Simulation summary

Crystal  Space group  System  Functional  Remark  Result  observed
MgCd3(SeO3)4  P-1  -  r²SCAN  -  cell volume per atom 14.7 Å^3/atom  volume = 14.72 Å³/atom (298 K, diffraction)
RuCd2H6  Fm-3m  -  r2SCAN + spin-orbit coupling  -  SOC-induced valence-band spin splitting 0.00 meV; linear spin-splitting coefficient for holes 0.00 eV Å; spin splitting of the conduction band 0.00 meV; conduction-band spin-splitting constant α 0.00 eV Å  -
CaMn4O6  P21  -  r2SCAN+U  -  number of electrons in occupied 3d states per Mn atom 5.1; occupied Mn 3d band centre relative to the VBM -3.60 eV; number of electrons in occupied 2p states per O atom 5.2; occupied O 2p band centre relative to the VBM -3.94 eV  -
SiNO glass (atomic ratio Si:N:O = 40:40:20)  -  germanium-on-silicon substitution, average over sites  HSE  this method failed its lab check in oxides; a learned potential made the glass  effective U for charge state -1 -1.02 eV  -
La2AuGa3Al4  P-4m2  -  r²SCAN  -  real relative permittivity (n² − k²) at 633 nm -1.9; imaginary part of the dielectric function at 633 nm 29  -
Ti3S2Se3Te  P3m1  +1.8% [11-20]/[1-100] shear strain  r2SCAN+rVV10  -  frequency of the lowest Γ-point optical mode (negative values denote imaginary frequencies) 23.41 1/cm  -
α-BaZr(PO4)2  C2/m  -  r²SCAN  -  energy above the hull (EAH) 0.0 meV atom⁻¹; E_coh 6.18 eV/atom; density 3.85 g cm⁻³  -
InBN2  P-4m2  uniaxial strain ε = +1.5% along [001]  MS2  -  calculated direct band gap 0.748 eV  -